Computed values

Heusler InPd2Mn (at 2.5 GPa) was studied in TPSS, where its volume equals 16 Å³ per atom.
Within SCAN+rVV10, BiMgRaH [P3m1] is found to have a volume of 28 Å³ per atom.
Within r²SCAN, GaCd2CuTe4 [I-42m] is found to have a volume of 31 Å³ per atom.
Within r²SCAN, Sc2VPt9 [P4/mmm] is found to have a volume of 15 Å³ per atom.
Within GGA-PBEsol, TiGeAs [P4/nmm] is found to have a volume of 16 Å³ per atom.
Within r²SCAN, BiMn [P4/mmm] is found to have a volume of 23 Å³ per atom. When BiMn (P63/mmc) is measured, the volume is 24.50 Å³/atom (diffraction).
Within optPBE-vdW, CoVSe3 [P21/m] is found to have a volume of 18 Å³ per atom.
SiSb2Te4 [R-3m] was studied in r2SCAN+rVV10, where its volume equals 30 Å³ per atom.
CdInScSe3 [Cmcm] was studied in r²SCAN (remark: doubtful: this method may have relaxed the cell to another structure than the given one), where its volume equals 26 Å³ per atom.
Within r²SCAN, Al3PtZr2 [R-3m] is found to have a volume of 17 Å³ per atom.
Within r²SCAN, Ni9Mn2Mo [P4/mmm] is found to have a volume of 11 Å³ per atom.
Within MACE-MPA-0 (machine-learned potential), Cu6PdLi [P4/nmm] (superlattice, 2/2 stacking) is found to have a volume of 13 Å³ per atom.
Within r²SCAN, Ga16Mg13 [I-43m] is found to have a volume of 19 Å³ per atom.
Within r2SCAN+rVV10, CuAsS [R-3m] is found to have a volume of 19 Å³ per atom. As measured, CuAsS (Pnma) has a volume of 19.37 Å³/atom (diffraction).
Within r2SCAN+rVV10, CuGe2P3 [Imm2] is found to have a volume of 19 Å³ per atom.
ZnCd2Se2S [Cmc2_1] was studied in r2SCAN+rVV10, where its volume equals 25 Å³ per atom.
WNpRbO6 [Imma] was studied in r2SCAN+U, where its volume equals 17 Å³ per atom.
Within GGA-PBEsol, AlIn3PAs3 [R3m] (+1.5% uniaxial strain parallel to [1-100]) is found to have a volume of 26 Å³ per atom.
Ag4Cs7 [P-3m1] was studied in r²SCAN, where its volume equals 83 Å³ per atom.
Within r²SCAN, Rb3ScP2O8 [P-3m1] is found to have a volume of 15 Å³ per atom.
Within AM05, cubic perovskite CaCsBr3 [Pm-3m] is found to have a volume of 37 Å³ per atom.
C5N4 [R3c] (+1% (11-20) biaxial strain) was studied in r2SCAN+D3(BJ), where its volume equals 14 Å³ per atom.
Within HSE, AlPtW2Mo3Ti [Pm] is found to have a volume of 15 Å³ per atom.
Within r²SCAN, ScCa3Se4 [P4/mmm] is found to have a volume of 24 Å³ per atom.
Within r²SCAN, NaPaF6 [Fm-3m] is found to have a volume of 21 Å³ per atom.
Li2S [P6_3/mmc] was studied in HSE06+D3, where its volume equals 14 Å³ per atom. In the lab, Li2S (Fm-3m) shows a volume of 15.62 Å³/atom (diffraction).
CaPb2S3 [I4/mmm] was studied in MS2, where its volume equals 25 Å³ per atom.
Within r2SCAN+rVV10, Zn3BeTe4 [I-42m] is found to have a volume of 27 Å³ per atom.
Within r²SCAN, W7Hf2 [P-3m1] is found to have a volume of 17 Å³ per atom.
Pt2PdMn [P4/mmm] was studied in r²SCAN, where its volume equals 15 Å³ per atom.
Al3InSc2N6 [P3m1] was studied in GGA-PBEsol, where its volume equals 10 Å³ per atom.
Within r²SCAN, GaIn4Mg3Ba2 [P-4m2] is found to have a volume of 29 Å³ per atom.